Calculated properties

ScZr2TiBi2 [I4mm, tetragonal] was studied in r2SCAN (remark: metallic, and in good metals electrons carry most of the heat), where its bulk over shear modulus equals 2.91, its longitudinal sound speed equals 3.62 km/s, its transverse sound speed equals 1.76 km/s, its mean sound speed equals 1.97 km/s, its Debye temperature equals 204 K and its minimum lattice thermal conductivity equals 0.48 W/(m K). Within r2SCAN, Cs2NiH6 [Fm-3m, cubic] is found to have a bulk over shear modulus of 2.45, a longitudinal sound speed of 2.62 km/s, a transverse sound speed of 1.35 km/s, a mean sound speed of 1.51 km/s, a Debye temperature of 169 K and a minimum lattice thermal conductivity of 0.42 W/(m K). Within r2SCAN, CaPtGa5 [P4/mmm, tetragonal] (remark: metallic, and in good metals electrons carry most of the heat) is found to have a bulk over shear modulus of 1.92, a longitudinal sound speed of 4.15 km/s, a transverse sound speed of 2.30 km/s, a mean sound speed of 2.56 km/s, a Debye temperature of 289 K and a minimum lattice thermal conductivity of 0.70 W/(m K). Within r2SCAN+U, NaNdFeWO6 [P21] is found to have a bulk over shear modulus of 2.48, a longitudinal sound speed of 5.45 km/s, a transverse sound speed of 2.79 km/s, a mean sound speed of 3.13 km/s, a Debye temperature of 405 K and a minimum lattice thermal conductivity of 1.2 W/(m K). Within r2SCAN, Ba3P6O6N8 [P-3] is found to have a bulk over shear modulus of 1.64, a longitudinal sound speed of 6.26 km/s, a transverse sound speed of 3.63 km/s, a mean sound speed of 4.03 km/s, a Debye temperature of 509 K and a minimum lattice thermal conductivity of 1.4 W/(m K). chromium niobate [C2/m, monoclinic] was studied in r2SCAN+U, where its bulk over shear modulus equals 2.46, its longitudinal sound speed equals 7.73 km/s, its transverse sound speed equals 3.97 km/s, its mean sound speed equals 4.45 km/s, its Debye temperature equals 570 K and its minimum lattice thermal conductivity equals 1.6 W/(m K). Ba4Ti11O26 [P1] was studied in r2SCAN, where its bulk over shear modulus equals 2.06, its longitudinal sound speed equals 6.75 km/s, its transverse sound speed equals 3.66 km/s, its mean sound speed equals 4.09 km/s, its Debye temperature equals 517 K and its minimum lattice thermal conductivity equals 1.4 W/(m K). Within r2SCAN, Y3Co2Si4 [C2/m, monoclinic] (remark: metallic, and in good metals electrons carry most of the heat) is found to have a bulk over shear modulus of 1.51, a longitudinal sound speed of 6.22 km/s, a transverse sound speed of 3.69 km/s, a mean sound speed of 4.09 km/s, a Debye temperature of 467 K and a minimum lattice thermal conductivity of 1.1 W/(m K). Ba5(BO3)3F [Pnma] was studied in r2SCAN, where its bulk over shear modulus equals 2.38, its longitudinal sound speed equals 4.20 km/s, its transverse sound speed equals 2.18 km/s, its mean sound speed equals 2.44 km/s, its Debye temperature equals 287 K and its minimum lattice thermal conductivity equals 0.74 W/(m K). copper(III) oxide [R-3c, rhombohedral] was studied in r2SCAN, where its bulk over shear modulus equals 2.22, its longitudinal sound speed equals 7.34 km/s, its transverse sound speed equals 3.89 km/s, its mean sound speed equals 4.35 km/s, its Debye temperature equals 614 K and its minimum lattice thermal conductivity equals 1.9 W/(m K). Within r2SCAN+rVV10, CsI4 [P21/c, monoclinic] is found to have a bulk over shear modulus of 2.13, a longitudinal sound speed of 2.00 km/s, a transverse sound speed of 1.08 km/s, a mean sound speed of 1.20 km/s, a Debye temperature of 100 K and a minimum lattice thermal conductivity of 0.18 W/(m K). Within r2SCAN, W2RhPt [Pmm2, orthorhombic] (remark: metallic, and in good metals electrons carry most of the heat) is found to have a bulk over shear modulus of 1.86, a longitudinal sound speed of 5.45 km/s, a transverse sound speed of 3.05 km/s, a mean sound speed of 3.40 km/s, a Debye temperature of 411 K and a minimum lattice thermal conductivity of 1.1 W/(m K). Within r2SCAN, Ba3HfTi2O9 [P-3m1, trigonal] is found to have a bulk over shear modulus of 1.55, a longitudinal sound speed of 6.90 km/s, a transverse sound speed of 4.06 km/s, a mean sound speed of 4.50 km/s, a Debye temperature of 566 K and a minimum lattice thermal conductivity of 1.5 W/(m K). Within r2SCAN, BaCaAu2In2 [P-3m1] (remark: metallic, and in good metals electrons carry most of the heat) is found to have a bulk over shear modulus of 3.06, a longitudinal sound speed of 2.94 km/s, a transverse sound speed of 1.40 km/s, a mean sound speed of 1.58 km/s, a Debye temperature of 156 K and a minimum lattice thermal conductivity of 0.35 W/(m K). Within r2SCAN, V6GaSi [Pm-3, cubic] (remark: metallic, and in good metals electrons carry most of the heat) is found to have a bulk over shear modulus of 2.52, a longitudinal sound speed of 6.81 km/s, a transverse sound speed of 3.47 km/s, a mean sound speed of 3.88 km/s, a Debye temperature of 490 K and a minimum lattice thermal conductivity of 1.4 W/(m K). Y3Te2Se [C2/m] was studied in r2SCAN+rVV10 (remark: metallic, and in good metals electrons carry most of the heat), where its bulk over shear modulus equals 2.27, its longitudinal sound speed equals 4.29 km/s, its transverse sound speed equals 2.26 km/s, its mean sound speed equals 2.53 km/s, its Debye temperature equals 250 K and its minimum lattice thermal conductivity equals 0.54 W/(m K). Na3AlS3 [P21/c] was studied in r2SCAN, where its bulk over shear modulus equals 2.38, its longitudinal sound speed equals 4.71 km/s, its transverse sound speed equals 2.45 km/s, its mean sound speed equals 2.74 km/s, its Debye temperature equals 290 K and its minimum lattice thermal conductivity equals 0.68 W/(m K). AuInZrS3 [Cmcm, orthorhombic] was studied in r2SCAN, where its bulk over shear modulus equals 2.10, its longitudinal sound speed equals 4.01 km/s, its transverse sound speed equals 2.16 km/s, its mean sound speed equals 2.42 km/s, its Debye temperature equals 253 K and its minimum lattice thermal conductivity equals 0.58 W/(m K). Sc3Mg2Ag4 [P-3m1, trigonal] was studied in r2SCAN (remark: metallic, and in good metals electrons carry most of the heat), where its bulk over shear modulus equals 2.73, its longitudinal sound speed equals 4.33 km/s, its transverse sound speed equals 2.15 km/s, its mean sound speed equals 2.41 km/s, its Debye temperature equals 266 K and its minimum lattice thermal conductivity equals 0.66 W/(m K). VMn5Ga4 [P4/mmm, tetragonal] was studied in r2SCAN (remark: metallic, and in good metals electrons carry most of the heat), where its bulk over shear modulus equals 1.92, its longitudinal sound speed equals 4.46 km/s, its transverse sound speed equals 2.47 km/s, its mean sound speed equals 2.76 km/s, its Debye temperature equals 338 K and its minimum lattice thermal conductivity equals 0.89 W/(m K). FePd5 [R32] was studied in r2SCAN (remark: metallic, and in good metals electrons carry most of the heat), where its bulk over shear modulus equals 3.51, its longitudinal sound speed equals 4.79 km/s, its transverse sound speed equals 2.18 km/s, its mean sound speed equals 2.46 km/s, its Debye temperature equals 299 K and its minimum lattice thermal conductivity equals 0.85 W/(m K). Within r2SCAN, Ca3CuRhO6 [C2/c] is found to have a bulk over shear modulus of 2.08, a longitudinal sound speed of 6.36 km/s, a transverse sound speed of 3.44 km/s, a mean sound speed of 3.84 km/s, a Debye temperature of 499 K and a minimum lattice thermal conductivity of 1.4 W/(m K). Ho2Zn17 [R-3m, rhombohedral] was studied in r2SCAN (remark: metallic, and in good metals electrons carry most of the heat), where its bulk over shear modulus equals 1.52, its longitudinal sound speed equals 4.71 km/s, its transverse sound speed equals 2.79 km/s, its mean sound speed equals 3.09 km/s, its Debye temperature equals 370 K and its minimum lattice thermal conductivity equals 0.93 W/(m K). Within r2SCAN, Ag2NiMn2S6 [C2/m, monoclinic] is found to have a bulk over shear modulus of 3.18, a longitudinal sound speed of 3.90 km/s, a transverse sound speed of 1.84 km/s, a mean sound speed of 2.07 km/s, a Debye temperature of 227 K and a minimum lattice thermal conductivity of 0.58 W/(m K). Zr5CoPb3 [P63/mcm, hexagonal] was studied in r2SCAN (remark: metallic, and in good metals electrons carry most of the heat), where its bulk over shear modulus equals 1.83, its longitudinal sound speed equals 4.36 km/s, its transverse sound speed equals 2.45 km/s, its mean sound speed equals 2.73 km/s, its Debye temperature equals 291 K and its minimum lattice thermal conductivity equals 0.66 W/(m K). Within r2SCAN, Rh5InGa4 [P4/mmm, tetragonal] (remark: metallic, and in good metals electrons carry most of the heat) is found to have a bulk over shear modulus of 2.44, a longitudinal sound speed of 5.36 km/s, a transverse sound speed of 2.76 km/s, a mean sound speed of 3.09 km/s, a Debye temperature of 380 K and a minimum lattice thermal conductivity of 1.0 W/(m K). rhenium ditelluride [P-1, triclinic] was studied in r2SCAN+rVV10, where its bulk over shear modulus equals 1.47, its longitudinal sound speed equals 2.99 km/s, its transverse sound speed equals 1.78 km/s, its mean sound speed equals 1.97 km/s, its Debye temperature equals 199 K and its minimum lattice thermal conductivity equals 0.42 W/(m K). Within r2SCAN, La3RhIn3Ge2 [P-62m] (remark: metallic, and in good metals electrons carry most of the heat) is found to have a bulk over shear modulus of 1.58, a longitudinal sound speed of 4.25 km/s, a transverse sound speed of 2.49 km/s, a mean sound speed of 2.76 km/s, a Debye temperature of 283 K and a minimum lattice thermal conductivity of 0.61 W/(m K). CaMgO2 [Pnma] was studied in r2SCAN, where its bulk over shear modulus equals 1.64, its longitudinal sound speed equals 8.22 km/s, its transverse sound speed equals 4.76 km/s, its mean sound speed equals 5.29 km/s, its Debye temperature equals 692 K and its minimum lattice thermal conductivity equals 1.9 W/(m K). diiron boride [Fddd, orthorhombic] was studied in r2SCAN (remark: metallic, and in good metals electrons carry most of the heat), where its bulk over shear modulus equals 1.75, its longitudinal sound speed equals 7.48 km/s, its transverse sound speed equals 4.26 km/s, its mean sound speed equals 4.73 km/s, its Debye temperature equals 673 K and its minimum lattice thermal conductivity equals 2.0 W/(m K). In the lab, Fe2B (I4/mcm) shows a Debye temperature of 620 K (polycrystal, 92.5% dense, from elastic constants, sing-around sound velocities). HgPdP2O7 [C2/c, monoclinic] was studied in r2SCAN, where its bulk over shear modulus equals 1.94, its longitudinal sound speed equals 3.73 km/s, its transverse sound speed equals 2.06 km/s, its mean sound speed equals 2.30 km/s, its Debye temperature equals 285 K and its minimum lattice thermal conductivity equals 0.76 W/(m K). ZnGa4Al4 [I4/mmm, tetragonal] was studied in r2SCAN (remark: metallic, and in good metals electrons carry most of the heat), where its bulk over shear modulus equals 5.08, its longitudinal sound speed equals 4.29 km/s, its transverse sound speed equals 1.69 km/s, its mean sound speed equals 1.92 km/s, its Debye temperature equals 225 K and its minimum lattice thermal conductivity equals 0.66 W/(m K).